- trigonal Ba2SeICl [P3m1, trigonal]: r2SCAN+rVV10 atomic volume 39 Å³ per atom
- tetragonal yttrium aluminum silicide (YAlSi) [P4/nmm, tetragonal]: N12 atomic volume 19 Å³ per atom; vs measured: YAlSi (Cmcm): volume = 19.57 Å³/atom (diffraction)